DFT results

r2SCAN+rVV10 run on cubic Bi4Ce3Pt3 (I-43d), at 300 K (remark: metallic, and in good metals electrons carry most of the heat; the lattice part leaves out scattering by electrons, so may be too high) finished: phonon thermal conductivity = 1.5 W/m-K, lattice contribution to thermal conductivity in the isotopically pure limit = 1.5 W/m-K, lattice thermal conductivity at a grain size of 100 nm = 1.0 W/m-K, lattice thermal diffusivity = 0.93 mm²/s, volumetric heat capacity at constant volume = 1.62 MJ/(m³ K), anharmonic phonon line width in % of frequency (heat-capacity-weighted average) = 1.8
HSE06 run on monoclinic HoO4Sb (P2_1/c) (remark: 4f levels left out) finished: calculated min. direct gap = 4.41 eV, calculated electronic band gap E_g with SOC included = 4.31 eV, calculated minimum direct band gap with spin-orbit coupling = 4.41 eV
r2SCAN+U+rVV10 run on monoclinic Br6CdCsV (C2) finished: electron DOS mass m_de = 8.6 m0, effective density of states in the conduction band at room temperature = 6.3e+20 per cm³, energy difference from the first conduction band to the next with the same spin = 1.21 eV, m_h* = 23 m0, density of states effective mass of holes = 13 m0, hole effective density of states (Nv) at room temperature = 1.2e+21 per cm³
r2SCAN run on YThN2 (R-3m) finished: volume per atom = 16 Å^3/atom
r2SCAN+rVV10 run on monoclinic Na3ScSe6Y2 (C2/m), at 300 K finished: median phonon MFP for thermal transport = 18 nm, median v_g of heat-carrying phonons = 2.0 km s⁻¹, median phonon scattering time for heat-carrying modes = 9.2 ps
r2SCAN+SOC run on monoclinic C14H6AgN7O3 (Cm), hole-type charge carriers finished: thermopower at room temperature for a doping level of 1e+18 cm⁻³ = 689 μV K⁻¹, thermopower at room temperature for a doping level of 1e+19 cm⁻³ = 490 μV K⁻¹, thermopower at room temperature for a doping level of 1e+20 cm⁻³ = 290 μV K⁻¹, thermopower at room temperature for a doping level of 1e+21 cm⁻³ = 74 μV K⁻¹
r2SCAN run on HfRh2Si2 (I4/mmm) finished: rigidity modulus = 99.0 GPa, elastic modulus (E) = 257 GPa, ν = 0.30, density ρ = 9.73 g/cm³, K = 210 GPa, A_U = 0.26
r2SCAN run on hexagonal AuNiPdZn3Zr3 (P-6) finished: 11 component of the elastic stiffness tensor in Voigt notation = 214 GPa, 12 component of the elastic stiffness tensor in Voigt notation = 104 GPa, 13 component of the elastic stiffness tensor in Voigt notation = 119 GPa, 33 component of the elastic stiffness tensor in Voigt notation = 159 GPa, 44 component of the elastic stiffness tensor in Voigt notation = 64.4 GPa
GAM run on MgPbP2 (I-42d) finished: calculated minimum direct band gap = 0.658 eV
r2SCAN with HSE06's shift run on amorphous zinc silicon gallium oxide (Zn0.66Si0.22Ga0.12O1.28) (remark: a learned potential made the glass) finished: refractive index n at λ = 633 nm = 1.823
r2SCAN run on tetragonal LaNb2O8Sr (I-4) finished: μ_0M_s = 0.068 T, spin polarisation P(E_F) = -100 %
r2SCAN run on tetragonal IrPt2Zn5 (I4/mmm) finished: unscreened Drude ħω_p = 6.59 eV, minimum unscreened plasma energy over polarizations = 4.88 eV, lowest-energy plasmon = 12.89 eV, plasmonic figure of merit −ε′/ε″ at 633 nm = 0.51, percentage of solar radiation absorbed by an opaque slab = 32 %, visible light transmittance of a 10 nm film = 32 %
r2SCAN with HSE06 band edges run on 27R-CSi, substitutional Al impurity at the Si site (Al_Si), site 3a at 0 0 0.44 (remark: further charges may be stable) finished: acceptor ionization energy (0/−1) = 0.53 eV, trap depth E_c − E_t (0/−1) = 2.39 eV [experimental value: CSi (4H, P63mc): defect level above the valence band = 197.9 meV (for Al, acceptor, hexagonal Si site, relies on gap of 3287 meV); CSi (6H, P63mc): defect level above the valence band = 0.27 eV (for Al, acceptor, Hall analysis)]
PET-OMat, Reuss's bound at 300 K, on a structure that the potential relaxed and DFT didn't run on orthorhombic Al2O12W3 finished: B_0 = 66 GPa
r2SCAN run on hexagonal Ag2In3La3Pd (P-62m) finished: mean La Bader volume = 24.1 Å³, mean Pd Bader volume = 23.4 Å³, mean Ag Bader volume = 27.1 Å³, mean In Bader volume = 26.0 Å³
r2SCAN with HSE06 band edges run on GaNbO4 (C2/m), O vacancy, site 4i at 0.14 0 0.02 finished: trap level E_t − E_v (+2/0) = 3.40 eV, trap depth E_c − E_t (+2/0) = 1.72 eV, acceptor ionization energy (0/−1) = 4.07 eV
r2SCAN with HSE06 band edges run on ilmenite-type GeMgO3, Mg on the Ge site (Mg_Ge) (remark: further charges may be stable) finished: trap level E_t − E_v (−1/−2) = 2.53 eV, trap depth E_c − E_t (−1/−2) = 3.41 eV
HLE16 run on tetragonal BeTe2Zn (I-42d) finished: harmonic mean of the directional hole effective masses = 0.352 m0
r2SCAN+rVV10 shifted to the HSE06 gap run on triclinic Se9Ti2 (P-1) finished: calculated excess of the optical onset over the energy gap = 0.07 eV, optical absorption edge at 10 μm⁻¹ (direct transitions only) = 1.77 eV, α_direct at λ = 589 nm = 4.3 per μm, η_max of an ideal 0.5 μm thick solar cell (direct transitions only) = 30.4 %
r2SCAN run on Ti3Pd4Zn4 (Immm) finished: volume per atom = 15 Å^3/atom
PBEsol run on rhombohedral CInOY (R-3m) finished: minimum optical phonon frequency ω_min at the Γ point (imaginary modes negative) = 64.20 1/cm
HSE06 run on Li5CrO4 (P2/m) finished: calculated min. direct gap = 4.88 eV
r2SCAN run on hexagonal Ru3Ta (P-6m2) finished: EPC constant λ = 1.15, percentage of the electron-phonon coupling constant λ from the three lowest branches = 59 %, superconducting critical temperature T_c = 8.3 K, superconducting Tc from anisotropic theory = 8.6 K, T_c^McMillan = 8.4 K, Allen-Dynes superconducting critical temperature = 9.1 K
PBEsol run on rhombohedral Cu3Mg2Pd (R-3m) finished: DOS within ~0.2 eV of E_F = 0.304 states/eV per atom
r2SCAN0 run on alpha-NaFeO2-type BiKSe2 finished: calculated bandgap energy = 2.5 eV [experimental value: band gap = 1.09 eV (powder, diffuse reflectance)]
r2SCAN+U run on Ni2InGaO5 (P-1) (remark: the magnetic order is undecided) finished: maximum on-site magnetic moment = 1.70 μB, μ_0M_s = 0.06 T, E(lowest non-FM order) − E(FM) = -23.7 meV per magnetic atom
r2SCAN run on Sm2PtO4 (Cmce) finished: volume per atom = 14 Å^3/atom
r2SCAN run on Na2AgHgF8 (P-1) finished: principal EFG component V_zz at the Na site = 0.33 ×10²¹ V/m², electric field gradient asymmetry η at the sodium nucleus = 0.62, magnitude of the Na quadrupole coupling constant = 0.833 MHz, position of the highest-frequency peak in the sodium NQR spectrum = 0.442 MHz, principal EFG component V_zz at the Ag site = -19.4 ×10²¹ V/m²
r2SCAN+rVV10 run on CuPd(110) on BaSO4(001) finished: metal–substrate distance = 2.05 angstrom
r2SCAN+D3(BJ) run on Sr3Ca3GeO8 (C2/m), +3% biaxial strain in the (001) plane finished: calculated bandgap energy = 2.4 eV
r2SCAN+rVV10 run on monoclinic FRhSe (C2/m) finished: phonon free energy F_ph(50 K) = 41 meV/atom, phonon free energy F_ph(100 K) = 39 meV/atom, phonon free energy F_ph(200 K) = 25 meV/atom, phonon free energy F_ph(298 K) = 1 meV/atom, phonon free energy F_ph(600 K) = -112 meV/atom, phonon free energy F_ph(1000 K) = -322 meV/atom
r2SCAN+rVV10 run on triclinic C10H10N4 (P-1) finished: electron effective mass = 3.30 m0